Calculated properties

1. InCo2MnN (P4/mmm, No. 123), +1.6% strain along the [001] axis, no transverse cell relaxation: PBEsol magnetic moment 0.80 Bohr magnetons per atom
2. Ta3Pt (Pm-3n), neutral Ta vacancy, 32-atom cell: HSE06 D(E) averaged from about 0.4 eV below to about 0.4 eV above EF 0.624 states/eV per atom
3. ZrSi2 (zirconium disilicide) (Cmcm, No. 63): PET-OMat (a learned potential that was trained on PBE), at its own relaxed structure and not DFT's E_f -0.65 eV/atom [observed: formation enthalpy = -162 kJ/mol]
4. ScBi2Li3S6 (C2/m, No. 12): r2SCAN average electron effective mass 0.49 m0
5. CsGeB3O7 (Pna21): vdW-DF-cx atomic volume 13.7 Å3/atom [observed: volume = 13.69 Å³/atom (293 K, diffraction)]
6. LiNb3O8 (lithium triniobate) (Cmcm, No. 63): r2SCAN wavenumber of the most intense infrared band 497 cm^-1, integrated intensity of the strongest infrared absorption band 4617 km/mol, total infrared absorption intensity 16520 km/mol, largest ωLO among the polar modes 1021 cm^-1
7. Ga3MnLa3 (C2/m, No. 12): r2SCAN fractional change in magnetic moment per fractional change in volume 0.44, bulk modulus B 50.8 GPa
8. ZrHfPb2O6 (P1, No. 1), at 1.5 GPa: PBEsol theoretical direct band gap 2.650 eV
9. ZrSe3 monolayer contacted by IrO2(110): r2SCAN+rVV10 (remark: the sheet didn't stay whole) energy per unit area to separate the interface into unrelaxed slabs 0.968 J m⁻², out-of-plane spacing between the 2D layer and the electrode 2.00 Å, WF of the contact 6.034 eV, change in E_vac after adding the 2D layer -1.106 eV
10. AgYSrSeS2 (Cmcm, No. 63): r2SCAN atomic volume 24.4 Å3/atom
11. Li6Ge2O7 (P21/c, No. 14): r2SCAN shear modulus μ 44.2 GPa, Young modulus 112 GPa, Poisson's ratio ν 0.27, calculated density 3.31 g cm⁻³, bulk modulus B 81.5 GPa, universal anisotropic index 0.34
12. belloite (CuOHCl): r2SCAN+rVV10 elastic constant C11 63.4 GPa, elastic constant C12 32.9 GPa, elastic constant C13 42.0 GPa, elastic constant C22 98.4 GPa, elastic constant C23 41.8 GPa, elastic constant C33 81.2 GPa
13. In10Ga4Se21 (P31c): r2SCAN+rVV10 sliding barrier ΔE_slide 0.41 meV/Å²
14. W3MoNb12 (I4/mmm, No. 139), (001) biaxial strain, ε∥ = +1%, ε⊥ = 0: r2SCAN average distance from each atom to its closest neighbor 2.838 Å, minimum first-shell coordination distance d_min of Mo 2.838 Å, first-shell Mo bond distance (max.) 2.838 Å
15. Ru2Sr4O9 (P321, No. 150): r2SCAN (remark: With all its spins parallel, the crystal lies 169 meV per spin above this order in r2SCAN, which is far more than in the model. So its spins don't follow the model, and none of these values can be relied on) Neel temperature 70 K, width of the magnon spectrum 25 meV
16. Ga3AuHf2 (Cm, No. 8): r2SCAN elastic constant C46 -3.8 GPa
17. PdTiSc (P-62m, No. 189), lattice parameters set to ScTiNi values: r2SCAN+rVV10 D(E) averaged from about 0.2 eV below to about 0.2 eV above EF 0.676 states/eV per atom
18. C7H7NO2 (P21, No. 4): r2SCAN+rVV10 electron effective mass along [010] 2.0 m0, electron effective mass perpendicular to the ab plane 2.5 m0, electron mass parallel to the a-axis 13 m0
19. Cu2ZnSnS4 (copper zinc tin sulphide) (I-42m, No. 121), at 300 kelvin: r2SCAN κph ∥ a 10 W/(m K), LTC along the b-axis 10 W/(m K), c-axis phonon thermal conductivity kph 9.4 W/(m K) [observed: thermal conductivity = 3 W/(m K) (300 K, measured total conductivity of a poor electrical conductor)]
20. AlTaO4 (aluminum orthotantalate) (C2/m, No. 12): r2SCAN theoretical bandgap 4.64 eV
21. Sn8MgCa2 (P4/mmm, No. 123): r2SCAN magnitude of CQ(Mg) 0.866 MHz, highest-frequency Mg NQR line 0.260 MHz
22. RhNb (Pmma, No. 51): LDA D(E) averaged from about 0.4 eV below to about 0.4 eV above EF 0.910 states/eV per atom
23. U6O11 (Cm, No. 8): r2SCAN+U magnetic moment 0.82 Bohr magnetons per atom
24. YO(NO3) (yttrium oxide nitrate) (Aem2, No. 39): r2SCAN+rVV10 EFG Vzz (Y) 5.25 ×10²¹ V/m², ηQ(Y) 0.02, EFG Vzz (N) 1.23 ×10²¹ V/m², ηQ(N) 0.60, magnitude of CQ(N) 0.609 MHz, highest-frequency N NQR line 0.548 MHz
25. Sn4NiPd (P4/mmm, No. 123): PET-OMat-S (machine-learned potential) atomic volume 22.2 Å3/atom
26. AlOCl (aluminum chloride oxide) (Pca21, No. 29), freestanding sheet, 2-layer slab: rMS-RPBEl surface electron affinity χ 3.19 eV
27. BaPF7 (P-1, No. 2), H interstitial defect (H_i): r2SCAN with HSE06 band edges no-phonon line energy for hole trapping by the defect in charge state -1 5.15 eV, relaxation energy E_rel (hole capture, initial charge -1) 2.89 eV, average phonon energy ⟨ħω⟩ for hole trapping at a defect of charge -1 49 meV, lower bound on the electron–phonon coupling strength (Huang–Rhys S) for hole capture at defect charge -1 58.5, classical activation barrier to radiationless hole capture at a centre of charge -1 0.44 eV, peak emission energy Eem for hole capture at charge -1 (if radiative) 2.26 eV
28. La6As3TeS2 (C2/m, No. 12): r2SCAN+rVV10 ρλ figure of merit along the worst transport axis 25.5 ×10⁻¹⁶ Ω m²
29. cubic CaF2(111)/hexagonal GaN(0001)B, lattice match 2: r2SCAN+rVV10 W_sep 1.00 J m⁻², smallest cross-interface atomic separation 2.15 Å, interface dipole Δ -1.72 eV
30. Y3IrGa5 (P-62m), 193Ir Mössbauer spectrum: r2SCAN Ir isomer shift relative to Ir metal 0.37 mm/s
31. GaCd2LiS4 (I-42m, No. 121), biaxial ε∥ = +3%, (001) plane: PET-OMat-S (machine-learned potential) E_strain 5.927 meV atom⁻¹, mean in-plane stress σ∥ (positive = tensile) 1.268 GPa
32. InRu4Hf5 (P4/mmm, No. 123): r2SCAN atomic volume 17.9 Å3/atom